Calculations on Gd3TaO7 [Cmcm] with r²SCAN yield a NN Ta–O separation of 1.96 Å and a NN Gd–O separation of 2.23 Å. With r²SCAN shifted to the HSE06 gap, we obtain for Ag4SiS4 [C2, #5] a calculated absorption onset relative to the band gap of 0.78 eV, a photon energy at which the direct absorption coefficient reaches 10 μm⁻¹ of 2.49 eV, an α at 589 nm (direct transitions only) of 0.97 per μm and an ideal solar cell efficiency for a 0.5 μm thick absorber with direct absorption only of 14.7 %. With r²SCAN, we obtain for Zr3TiTa16N24 [P312] a calculated bandgap energy of 0.00 eV. With r²SCAN, we obtain for Pt3Cu3Al2 [Pmmm, #47] a C44 of 97.3 GPa, a C55 of 96.4 GPa and a C66 of 116 GPa. With HSE06, we obtain for SrNdCuS3 [Pnma, #62] (remark: 4f levels left out) a calculated minimum direct energy gap of 2.11 eV. As measured, it has a band gap of 1.94 eV (powder, diffuse reflectance). With rVV10, we obtain for TaMo2S6 [Cm] a volume of 18.9 Å3/atom. Calculations on In3BiO7 [Cmcm, #63] with r²SCAN yield a ρ of 7.829 g cm⁻³, an average nearest-neighbor distance of 2.132 Å, a lattice parameter a of 7.307 Å, a unit-cell parameter b of 10.38 Å, a c lattice constant of 7.447 Å and a mean first-shell distance at the In site of 2.313 Å. Calculations on TlBaVO4(001) surface [Pnma, #62] (outermost layer Ba, subsurface 2 O, from the bulk band edges) with r²SCAN yield a surface ionisation energy of 4.76 eV. Calculations on Ca2MnPt7P3 [I-4m2] with r²SCAN yield a calculated E_g^SOC of 0.00 eV. With r²SCAN+U, we obtain for K2PbNiO4 [C2, #5] a modulus of the Ni atomic spin moment with SO coupling of 1.62 Bohr magnetons and a net spin magnetic moment including spin–orbit interaction of 2.00 μB per formula unit. With r²SCAN, we obtain for La2FeCoSi2 [P-4m2, #115] a La 5d electron count per atom (filled states) of 2.4, an occupied La 5d band center relative to the Fermi level of -1.95 eV, a La 4f electron count per atom (filled states) of 0.2, an occupied La 4f band center relative to the Fermi level of -1.64 eV, a Fe 3d electron count per atom (filled states) of 6.9 and an occupied Fe 3d band center relative to the Fermi level of -1.79 eV. With r²SCAN, we obtain for Zr6AgSb2 [P-62m, #189] a principal component of the electric field gradient at the silver site of 5.18 ×10²¹ V/m², a η_Q(Ag) of 0.00, a principal component of the electric field gradient at the antimony site of 3.75 ×10²¹ V/m², a η_Q(Sb) of 0.00, a magnitude of the Sb quadrupole coupling constant of 49.2 MHz and a Sb NQR frequency ν_NQR (highest line) of 14.8 MHz. With HSE06, we obtain for SrLaZn2Si2 [P-3m1, #164] a calculated bandgap energy of 0.00 eV. With HSE06, we obtain for FeSbTe [P2_1/c, #14] (+0.75% [100] uniaxial strain) a calculated bandgap energy of 0.78 eV. Calculations on HfSnS4 [P3m1, #156] (+3% [1-100] uniaxial strain) with r²SCAN+D3(BJ) (remark: without LO-TO splitting) yield a highest phonon wavenumber at q = 0 (without LO–TO splitting) of 352 cm-1. Calculations on Y2Ni4CuP3 [P-4m2, #115] with r²SCAN yield a plasma frequency of 3.66 eV, a Fermi velocity v_F (rms) of 3.97 ×10⁵ m/s, a product of resistivity and mean free path of 15.7 ×10⁻¹⁶ Ω m², an ω_p,min of 2.46 eV, a highest plasma frequency ω_p in any direction of 4.13 eV and a ρ_0λ along the best axis of 12.3 ×10⁻¹⁶ Ω m². Calculations on P-6m2 MoP(0001) on P-3m1 SnS2(0001) with r²SCAN+rVV10 yield a shortest interfacial contact distance of 2.21 Å and an interface dipole Δ of -1.29 eV. With r²SCAN+rVV10, we obtain for CrTe2 [Cmce] a modulus of the Cr atomic spin moment with SO coupling of 2.97 Bohr magnetons, a modulus of the Te atomic spin moment with SO coupling of 0.20 Bohr magnetons and a net spin magnetic moment including spin–orbit interaction of 2.54 μB per formula unit. Calculations on BaAu5Ga3 [Cmcm, #63] with r²SCAN yield a ρ of 11.71 g cm⁻³, an energy relative to competing phases of 26 meV/atom, a cohesion energy of 3.50 eV atom⁻¹ and a total DOS at the Fermi energy of 0.34 per eV per atom. With r²SCAN, we obtain for La4Pd2Au5 [P2/m, #10] an ε_2^inter(3 eV) of 11 and an ε_2^inter(5 eV) of 7.4. Calculations on BaCoAl4Si2 [P4/mmm, #123] with r²SCAN yield a principal component of the electric field gradient at the silicon site of 2.78 ×10²¹ V/m² and a η_Q(Si) of 0.00. Calculations on PdAu [Fd-3m] (2 + 2 superlattice) with PBEsol+DMFT yield a largest paramagnetic-state d-shell local moment at long times of 0.044 Bohr magnetons, a largest instantaneous d-shell moment m_inst of 0.642 Bohr magnetons and a quasiparticle mass renormalisation of 1.065. With r²SCAN, we obtain for Pr3Si2O7Cl3 [P2_1, #4] (remark: signs depend on the cell's orientation) a linear electrooptic coefficient r41 (ionic term) of 0.78 pm/V, a linear electrooptic coefficient r32 (ionic term) of -0.82 pm/V, a linear electrooptic coefficient r63 (ionic term) of 0.60 pm/V, a linear electrooptic coefficient r52 (ionic term) of 0.47 pm/V, a linear electrooptic coefficient r43 (ionic term) of -0.58 pm/V and a linear electrooptic coefficient r22 (ionic term) of -0.99 pm/V. Calculations on InB5O8(OH)2 [C2] with r²SCAN yield a magnitude of the H quadrupole coupling constant of 0.085 MHz and a H NQR frequency ν_NQR (highest line) of 0.072 MHz.